DFT results

We ran r2SCAN+rVV10 on C5H4 (C2/m) and found that its net magnetic moment is 0.00 μB per atom.
When CaIn2Te4 (Cccm) is calculated with DFT (r2SCAN), the density is 5.31 g/cm³, the energy above competing phases is 36 meV/atom and the cohesive energy is 3.11 eV/atom.
We ran r2SCAN+U on K3MnF6 (P21/c) and found that its volume is 16.5 Å³ per atom.
We ran r2SCAN+rVV10 on beryllium arsenide (P42/nmc) and found that its formation energy is -0.17 eV per atom.
When the (1 1 0) surface of La2Sb (I4/mmm) is calculated with DFT (PBE), the surface energy is 0.77 J/m².
When MnSbF8 (P-1) is calculated with r2SCAN+U+rVV10 (remark: the magnetic order is undecided), the net magnetic moment is 0.40 μB per atom.
We ran optB86b-vdW on a free-standing 2D crystal of TiSnSSe3 (Cm) (1 monolayer) and found that its cleavage energy is 0.34 J/m².
When Cu2MnSiSe4 (I-42m) is calculated with r2SCAN+rVV10, the volume is 21.4 Å³ per atom.
We ran GW (G₀W₀@PBE) on Rb2PtC2 (P-3m1) (+3% isotropic strain within the (0001) plane) and found that its computed smallest direct gap is 1.307 eV.
When KCr2F6 (Cmcm) is calculated with DFT (r2SCAN), the volume is 13.6 Å³ per atom.
When LiGeCl3 (R-3) (gap: HSE06, wavelength: 589, thickness: 500) is calculated with r2SCAN with independent particles and HSE06's gap, where absorption reaches 1 per μm (remark: by direct transitions alone, 0.31 eV above the indirect gap), the photon energy at which absorption reaches 1 per μm is 4.98 eV.
When Mg3TeSeS (P63mc) is calculated with r2SCAN+rVV10, the density is 4.07 g/cm³, the energy above competing phases is 69 meV/atom and the cohesive energy is 3.62 eV/atom.
We ran r2SCAN+U on SrNiSi2O6 (C2/c) and found that its largest atomic moment is 1.73 μB, its magnetisation is 0.00 T and its lead of parallel spins over the best other order is -2 meV per magnetic atom.
When LaICl3 (P21/m) is calculated with r2SCAN+rVV10, the density is 4.06 g/cm³ and the cohesive energy is 4.16 eV/atom.
When cesium dimolybdate (C2/c) is calculated with r2SCAN+U, the net magnetic moment is 0.00 μB per atom.
We ran PET-OMAD-S (machine-learned potential) on rock-salt barium telluride and found that its shear modulus (Hill average) is 15.68 GPa, its Young's modulus (Hill average) is 40.08 GPa, its elastic constant C11 is 72.89 GPa, its elastic constant C12 is 8.63 GPa, its elastic constant C44 is 9.27 GPa and its Poisson's ratio (Hill average) is 0.278.
We ran DFT (LDA) on the (0 1 0) surface of ordered In0.2Ga0.8P (Cm) (film thickness 5.8 Å) and found that its surface ionization energy is 5.59 eV.
When Mg2Si (Fm-3m) (-1.5% uniaxial strain along [001]) is calculated with WC (remark: doubtful: the gap is so narrow that the bands may be crossed or inverted), the computed smallest direct gap is 1.915 eV. Experimentally, unstrained Mg2Si (fluorite, Fm-3m) has a smallest direct gap of 2.1 eV (Γ15 to Γ1 transition, from optical spectra).
When RuIrAgMo (P3m1) is calculated with DFT (PBEsol), the lowest optical phonon at the zone centre (negative if imaginary) is 66.85 cm⁻¹, the resistivity from phonons at 300 K (in the basal plane) is 12.19 μΩ cm, the resistivity from phonons at 300 K (along c) is 27.37 μΩ cm, the electron-phonon coupling constant λ is 0.496 and the electrons' mean free path at 300 K is 5.897 nm.
We ran DFT (r2SCAN) on Gd3O4F (I-4m2) and found that its volume is 16.1 Å³ per atom.
We ran optB88-vdW on hexagonal close-packed rhenium (at 7.5 GPa) and found that its computed band gap is 0.00 eV. When Re (P63/mmc) at ambient pressure is measured, the band gap is 0 eV (a metal, no gap).
When Zn5Al (Cmmm) is calculated with DFT (r2SCAN), the volume is 14.8 Å³ per atom.
When B4 magnesium selenide is calculated with r2SCAN, for one domain at 0 K, the size of the longitudinal piezoelectric coefficient d along c is 10.0 pC/N.
When AgScS2 (C2) is calculated with DFT (r2SCAN), the formation energy is -1.43 eV per atom.